Ga<sub>2</sub>Y<sub>4</sub>Ge<sub>5</sub> [P2/m]
functional: DFT (r2SCAN)
colour parameter L*: 79
CIELAB a*: 1
yellowness (b*): 4
C*<sub>ab</sub>: 4

C<sub>10</sub>H<sub>10</sub>CdCl<sub>4</sub>N<sub>2</sub> [C2/c]
functional: r²SCAN+rVV10
ΔE<sub>f</sub>: -0.32 eV atom⁻¹

NiPS<sub>3</sub> [C2/m]
functional: DFT (r2SCAN)
μ<sub>spin</sub>(Ni): 1.40 μ_B
experimental value: ordered moment = 1.05 μB (monoclinic layered honeycomb, for Ni, quoted from earlier experiment)

KHI<sub>2</sub> [R-3m]
functional: vdW-DF2
remark: doubtful: it relaxed to a cell whose proportions differ from the given one's by over 8%; without LO-TO splitting
maximum zone-center phonon frequency (no LO-TO splitting): 680 cm-1

TaIrO<sub>4</sub> [I4<sub>1</sub>md]
functional: r²SCAN + SOC
remark: The undoped crystal's own electrons and holes change the coefficient by 10 μV/K or more up to 10¹⁸ per cm³ at 900 K, and the second set's often at heavier doping and lower temperature too. Those values hang on the gap, and on giving electrons and holes the same relaxation time. r2SCAN usually makes a gap too narrow. HSE06 gives these bands a gap of 2.34 eV
thermoelectric power of the undoped crystal parallel to the a axis at 600 K: -85 uV/K
thermoelectric power of the undoped crystal parallel to the a axis at 900 K: -117 uV/K
undoped c-axis Seebeck coefficient at 900 K: -58 uV/K

D019 Co<sub>3</sub>W [P6<sub>3</sub>/mmc], dilute-limit Te incorporation
functional: DFT (r2SCAN)
remark: it replaces W
dissolution energy at saturation: 1.95 eV
solute-induced volume change: 4.0 Å³ per solute atom

monolayer arsenene stacked on monolayer Sb<sub>2</sub>Te<sub>2</sub>Se
functional: r²SCAN+rVV10 with HSE06 band edges
remark: this method failed a lab check: barrier for holes
valence band offset E<sub>v</sub>(bottom layer) − E<sub>v</sub>(top layer): 0.452 eV

SnIn<sub>2</sub>SrO<sub>6</sub> [R3], Sb dopant on a Sn site, 1/4 substitution
functional: hybrid DFT (HSE06)
remark: doubtful: it includes the strain energy of another functional's geometry
substitution energy E<sub>sub</sub>: 1.53 eV